Calculated properties

Q: What does r2SCAN+D3(BJ) give for La2AsN [P4/mmm]?
A: The average volume per atom is 24.4 Å^3/atom.

Q: What does r2SCAN+rVV10 give for TeSe [Fddd]?
A: The average volume per atom is 41.2 Å^3/atom.

Q: What does DFT (r2SCAN) give for Y2MnRu3 [P63/mmc]?
A: The average volume per atom is 17.9 Å^3/atom.

In the lab, CeRh3 (Pm-3m) shows a volume of 16.28 Å³/atom (diffraction).
Q: What does optB86b-vdW give for CeRh$_{3}$ [Pm$\bar{3}$m, cubic]?
A: The average volume per atom is 16.4 Å^3/atom.

Task: estimate the DFT (r2SCAN) result for Hf8Rh2AgAu [I4/mmm] (-1% biaxial strain in the (110) plane).
Answer: average volume per atom 19.3 Å^3/atom

Task: estimate the DFT (r2SCAN) result for ZrSi2O6 [C2/c].
Answer: average volume per atom 12.8 Å^3/atom

Q: What does r2SCAN+U give for K$_{4}$Cu$_{3}$CdF$_{12}$ [Im$\bar{3}$m, cubic]?
A: The average volume per atom is 13.9 Å^3/atom.

Task: estimate the MACE-MPA-0 (machine-learned potential) result for MoRh$_{2}$Cu [I4/mmm, tetragonal].
Answer: average volume per atom 13.9 Å^3/atom

Task: estimate the PET-OMAD-S+D3(BJ) (machine-learned potential) result for WSeTe [C2/m, monoclinic] (C2/m ordered phase, 55% dissimilar pairs).
Answer: average volume per atom 21.1 Å^3/atom

Q: What does MACE-MPA-0 (machine-learned potential) give for Pd5NiGe4 [Pm] (-1.5% uniaxial strain along [100])?
A: The average volume per atom is 15.9 Å^3/atom.

Task: estimate the hybrid DFT (HSE06) result for Zn$_{2}$GaNO$_{2}$ [Cmc2$_{1}$, orthorhombic].
Answer: average volume per atom 11.8 Å^3/atom

Q: What does DFT (r2SCAN) give for FeNiP [P4/nmm, tetragonal]?
A: The average volume per atom is 11.4 Å^3/atom.

Experimentally, TiO2 (P42/mnm) has a volume of 10.39 Å³/atom (300 K, diffraction).
Task: estimate the hybrid DFT (HSE06) result for hollandite TiO$_{2}$ [I4/m, tetragonal].
Answer: average volume per atom 12.7 Å^3/atom

Q: What does HSE06+D3 give for InScCl$_{6}$ [C2, monoclinic]?
A: The average volume per atom is 27.5 Å^3/atom.

Task: estimate the r2SCAN+rVV10 result for CsNaAgCl$_{3}$ [P2$_{1}$/m, monoclinic].
Answer: average volume per atom 28.2 Å^3/atom

Task: estimate the hybrid DFT (HSE06) result for ZnHfO$_{3}$ [R3c, rhombohedral].
Answer: average volume per atom 11.5 Å^3/atom